First-principles data

compound	space group	system	functional	result	measured
TiTaMo<sub>2</sub>	P4mm, no. 99	-	DFT (PBEsol)	elastic constant C13 141.9 GPa; elastic constant C33 284.1 GPa; elastic constant C44 71.57 GPa; Drude plasma energy (mean over directions) 6.586 eV; Drude plasma energy (in the basal plane) 6.869 eV; Drude plasma energy (along c) 5.979 eV	-
HBr<sub>2</sub>	P-1, no. 2	-	r2SCAN+rVV10	density 3.59 g/cm³; energy above competing phases 5 meV/atom; cohesive energy 1.94 eV/atom	-
face-centered cubic palladium	-	-	DFT (PBEsol)	bulk modulus 207 GPa	bulk modulus 180.8 GPa (298 K, isothermal)
B20 cobalt monosilicide	P2<sub>1</sub>3, no. 198	at 1.5 GPa	DFT (PBEsol)	shear modulus (Hill average) 130.9 GPa; Young's modulus (Hill average) 334.1 GPa; elastic constant C11 419.3 GPa; elastic constant C12 163.8 GPa; elastic constant C44 133.0 GPa; Poisson's ratio (Hill average) 0.276	CoSi (P213) at ambient pressure: C11 354.3 GPa (single crystal, 6.5 K, sound velocities), C12 131.3 GPa (single crystal, 300 K), C44 115.9 GPa (single crystal, 300 K)
BiPoI	P3m1, no. 156	-	HSE06 hybrid DFT	calculated band gap 1.14 eV	-
LaNiSb	P6<sub>3</sub>/mmc, no. 194	-	r2SCAN meta-GGA	magnetic moment 0.00 μB per atom	-
grattarolaite (Fe<sub>3</sub>O<sub>3</sub>(PO<sub>4</sub>))	-	-	r2SCAN+U+rVV10	largest atomic moment 3.84 μB; magnetisation 0.00 T; lead of parallel spins over the best other order -175 meV per magnetic atom	ordered moment 4.3 μB (rhombohedral, non-centrosymmetric, powder, for Fe)
TaZr<sub>2</sub>TiN<sub>4</sub>	P4/mmm, no. 123	-	PET-OMat-S (machine-learned potential)	formation energy -1.55 eV per atom	-